Simulation summary

At the r2SCAN+U+rVV10 level, RbBa2CrBr8 (P2/m) shows a Br 4p electron count per atom (filled states) of 5.6 and a normalized first moment of the occupied Br 4p projected density of states about the VBM of -1.54 eV. At the r2SCAN + SOC level, V6InGa (Pm-3) shows a MAE/V of -0.25 MJ/m³ and a magnetic anisotropy energy (MAE) of -0.031 meV per magnetic atom. According to HSE06, CdGaAsS (I212121) has a calculated direct gap Eg^dir of 1.47 eV. According to HSE06, ScHg2Sn (P4/mmm) has a HSE06 bulk modulus of 69 GPa, a HSE06 shear modulus G of 28 GPa and a HSE06 Young's modulus of 74 GPa. At the r2SCAN+U level, NiCr2O4 (Ima2) shows a Ni 3d electron count per atom (filled states) of 8.1, a normalized first moment of the occupied Ni 3d projected density of states about the VBM of -3.69 eV, a Cr 3d electron count per atom (filled states) of 4.1, a normalized first moment of the occupied Cr 3d projected density of states about the VBM of -2.32 eV, an O 2p electron count per atom (filled states) of 5.1 and a normalized first moment of the occupied O 2p projected density of states about the VBM of -3.92 eV. According to r2SCAN+U, the inner-shell 2p3/2 electrons of Ni atoms in Mg3NiO4 (Pm-3m) has a binding energy with respect to the top of the valence band of 855.85 eV. According to r²SCAN, ScPtSi3 (P2/m) has an interband imaginary permittivity ε″ at 3 eV of 17 and an interband imaginary permittivity ε″ at 5 eV of 11. At the HSE06 level, BaGe2As2 (P42mc) shows a volume of 26.8 Å3/atom. Measurements on BaGe2As2 (P42mc) find a volume of 26.26 Å³/atom (diffraction). According to r2SCAN+rVV10 with HSE06 band edges, Ag2F(01-11) on a cubic CdSe(110) substrate (remark: this method failed a lab check: a barrier's change between two metals on one substrate) has an Ec − EF at the interface of -0.0669 eV and an EF − Ev at the interface of 1.46 eV. According to HSE06, rutile VO2 (P42/mnm) has a largest on-site spin moment of 0.892 μB. At the r2SCAN+U level, SrCrP2O7 (P21/c) shows a root-mean-square displacement of strontium atoms along a at 298 K of 0.084 angstrom, a b-axis RMS displacement of Sr at 298 K of 0.093 angstrom, an rms displacement of Sr along c at 298 K of 0.090 angstrom, a root-mean-square displacement of chromium atoms along a at 298 K of 0.088 angstrom, a b-axis RMS displacement of Cr at 298 K of 0.075 angstrom and an rms displacement of Cr along c at 298 K of 0.076 angstrom. According to r2SCAN with HSE06 band edges, silicon on the magnesium site (SiMg) in MgSiP2 (magnesium silicon phosphide) (Pna21) (remark: further charges may be stable) has a ZPL position for hole capture by a center of charge +1 of 1.30 eV, a Franck–Condon shift for hole capture at charge +1 of 0.29 eV, a ⟨ħω⟩ (h⁺ capture, initial q = +1) of 35 meV, a lower bound on the Huang–Rhys factor S for hole capture in charge state +1 of 8.4, a classical NMP hole-capture barrier (initial charge state +1) of 0.86 eV and a PL peak position for radiative hole capture by the +1 charge state of 1.00 eV. According to r2SCAN shifted to the HSE06 gap, YSbO4 (C2/c) has a direct absorption edge (α = 1 μm⁻¹) of 4.40 eV, a calculated energy difference ΔE (absorption onset minus band gap) of 0.28 eV, a direct absorption edge (α = 10 μm⁻¹) of 5.28 eV, a direct absorption coefficient at 589 nm of 0.00 per μm and a photovoltaic efficiency limit of a 0.5 μm film from direct optical transitions of 0.0 %. According to PET-OMat-S (machine-learned potential), LaAu2ZnGe (I-4m2) has a frequency of the lowest Γ-point optical mode (negative values denote imaginary frequencies) of 31.47 cm⁻¹. According to r²SCAN, Sr2Fe2Si2C (C2/m) has an electric field gradient Vzz at Sr of 1.09 ×10²¹ V/m², a strontium electric field gradient (EFG) asymmetry parameter of 0.36, an absolute value of the nuclear quadrupole coupling constant of strontium of 8.04 MHz, a Sr NQR frequency ν_NQR (highest line) of 1.33 MHz, an electric field gradient Vzz at Fe of -2.05 ×10²¹ V/m² and an iron electric field gradient (EFG) asymmetry parameter of 0.11. According to r2SCAN + SOC, holes in AgNb(PO4)2 (C2/m) (remark: The holes are so heavy that they may hop rather than move in bands, which the calculation assumes) has an absolute Seebeck coefficient S(T = 300 K) at doping level N = 1e+18 cm⁻³ of 780 μV K⁻¹, an absolute Seebeck coefficient S(T = 300 K) at doping level N = 1e+19 cm⁻³ of 582 μV K⁻¹, an absolute Seebeck coefficient S(T = 300 K) at doping level N = 1e+20 cm⁻³ of 383 μV K⁻¹ and an absolute Seebeck coefficient S(T = 300 K) at doping level N = 1e+21 cm⁻³ of 185 μV K⁻¹. According to the Boltzmann equation for a metal (on r2SCAN's electron-phonon coupling, with PBEsol's spin-orbit correction), Th3Pd2Al7 (R-3m) has an electron MFP at 300 K (r²SCAN, incl. SOC correction if any) of 5.0 nm, an intrinsic (phonon-limited) resistivity ρ at 300 K of 72.11 micro-ohm cm, an electrical resistivity of a square nanowire 8 nm wide at 300 K (r2SCAN, with any SOC correction) of 99.3 micro-ohm cm, a Drude relaxation time at 300 K (r2SCAN, with any spin-orbit correction) of 12.3 fs, a ρ_max/ρ_min over directions (r2SCAN, SOC-corrected where applicable) of 1.48 and a phonon-limited resistivity at 300 K along the most conductive direction (r2SCAN, with any spin-orbit correction) of 64.34 micro-ohm cm. At the PBEsol level, PbSn4SeTe4 (I4mm) (+1% biaxial strain in the (100) plane) (remark: without LO-TO splitting) shows a highest optical phonon frequency at Γ of 127 cm⁻¹. According to r2SCAN+rVV10, TaSb3S8 (R-3m) (at 300 K) has a frequency at which the normalised accumulated lattice thermal conductivity reaches 50% of 34 cm⁻¹ and a frequency at which the normalised accumulated lattice thermal conductivity reaches 90% of 96 cm⁻¹. According to r²SCAN, CdMg3Te4 (Pmm2) has a frequency of the lowest Γ-point optical mode (negative values denote imaginary frequencies) of 38.29 cm⁻¹, a direction-averaged optical dielectric constant of 5.471 and a static refractive index n(0) averaged over directions of 2.339. At the HSE06 level, GeMoO2 (P2/c) shows a highest Mo on-site moment magnitude within atom-centered spheres of 1.57 μB. At the r2SCAN+rVV10 level, Rb2CdU2Se6 (C2/m) shows a μ0M of 0.13 T and a spin polarisation at the Fermi level of 100 %. According to r²SCAN, Cu4Au (I4/m) has a calculated E_gap with SO coupling of 0.00 eV. At the r²SCAN level, Hf3Te4 (P63/m) shows a ΔHf of -0.88 eV/atom.